Calculated properties

When HfPtZn2 [Cmcm] is calculated with r²SCAN, the quadrupole coupling size (Zn) is 4.22 MHz and the highest NQR line (Zn) is 1.22 MHz.

We ran r²SCAN on monoclinic O8P2SnSr [No. 12] and found that its hole mass (at 13° from [10−1]) is 1.5 m_e, its hole mass (along b) is 1.8 m_e and its hole mass (at 9° from [101]) is 16 m_e.

When hexagonal Cu2In3Y3 [No. 189] is calculated with HSE06, the lowest optical phonon at the zone centre (negative if imaginary) is 82.53 cm⁻¹.

When Na3OCl [Pm-3m] is calculated with r2SCAN+rVV10, the volume is 17.6 Å³/atom. In the lab, it shows a volume of 18.18 Å³/atom (diffraction).

When orthorhombic Mg5N4Zn [No. 59] is calculated with r2SCAN+SOC, the undoped conductivity over relaxation time (900 K) is 0.0016 ×10¹⁸ per Ω m s.

We ran r2SCAN+rVV10 on Ti2TaSe6 [C2/m] and found that its elastic constant (C46) is 20.4 GPa.

We ran r²SCAN on hexagonal Ca4Cl6O [No. 186] and found that its formation energy is -2.85 eV/atom.

We ran r2SCAN+U shifted to the HSE06 gap on Li3Ni3FeO8 [P-1] and found that its calculated onset above band gap is 0.68 eV, its onset of direct absorption at 10 per μm is 2.54 eV, its direct absorption at 589 nm is 0.00 per μm and its efficiency of an ideal solar cell 0.5 μm thick by direct absorption is 9.9 %.

We ran r2SCAN+U and HSE06 on double perovskite La2MnO6Zn and found that its strongest infrared line is 419 cm-1, its strongest infrared line's intensity is 1220 km/mol, its total infrared intensity is 9749 km/mol and its highest polar longitudinal frequency is 682 cm-1.

When a monoclinic RhSiTe(0 0 1) slab [No. 14] (Te termination above Si) is calculated with r²SCAN, the outer atoms move out from slab middle (Te) is 0.08 Å.

When Ti3Ni4Ga [P4/mmm] is calculated with r²SCAN, the states at the Fermi level is 0.97 per eV per atom.

When MgCrF4 [C2/c] (at 600 K) is calculated with r2SCAN+U, the median speed (heat carriers along the best direction) is 2.2 km/s and the median lifetime (heat carriers along the best direction) is 1.5 ps.

When monoclinic Co2NiO4Si [No. 8] is calculated with r2SCAN+U shifted to the HSE06 gap, the refractive index at 589 nm (at 18° from c) is 2.32, the refractive index at 589 nm (at 52° from a) is 2.61 and the refractive index at 589 nm (along b) is 2.73.

When Ta on Al's site in AlTaO4 [C2/m] is calculated with r2SCAN with HSE06 band edges, the transition level above valence band (+2/+1) is 4.30 eV, the transition level below conduction band (+2/+1) is 1.44 eV, the transition level above valence band (+1/0) is 4.66 eV, the transition level below conduction band (+1/0) is 1.08 eV, the transition level above valence band (0/-1) is 5.12 eV and the transition level below conduction band (0/-1) is 0.62 eV.

When orthorhombic Co2Sn7Sr3 [No. 65] is calculated with r²SCAN, the states at Fermi level with spin-orbit coupling is 0.54 per eV per atom.

When Al (111) on MnP-structured NiGe (111) is calculated with r2SCAN+rVV10, the spacing is 1.89 Å.

We ran HSE06 on triclinic Li7NbO6 [No. 1] and found that its calculated least direct gap is 5.72 eV, its calculated band gap with spin-orbit coupling is 5.50 eV, its density is 3.17 g/cm³ and its energy above competing phases is 20 meV/atom.

We ran r²SCAN on a tetragonal IrLa2O5(2 1 0) slab [No. 87] (LaO termination above IrO3) and found that its work function is 4.05 eV.

We ran r2SCAN+rVV10 on triclinic PbC12N4H10Br2 [No. 2] and found that its electron effective mass is 2.90 m_e.

When orthorhombic MoP2 [No. 36] (uniaxial ε_[100] = +1.5%, ε⊥ = 0) is calculated with vdW-DF-cx, the density of states within about 0.2 eV of the Fermi level is 0.181 states/eV per atom.

When Y3Ag3TiSe8 [R-3m] is calculated with r2SCAN+rVV10, the mean Bader charge (Ag) is 0.45 e, the mean Bader charge (Y) is 1.94 e, the mean Bader charge (Ti) is 1.79 e and the mean Bader charge (Se) is -1.12 e.

When tetragonal MoSe6W [No. 99] is calculated with AM05 (remark: doubtful), the density of states within about 0.2 eV of the Fermi level is 0.298 states/eV per atom.

When monoclinic Cu2K2S4Th [No. 12] (biaxially strained by +1% in the (100) plane) is calculated with PBEsol (remark: doubtful), the mean electronic relative permittivity is 6.005 and the long-wavelength refractive index (mean over directions) is 2.451.

We ran PET-OMAD-S (machine-learned potential) on trigonal CHf6N [No. 149] and found that its volume is 17.2 Å³/atom.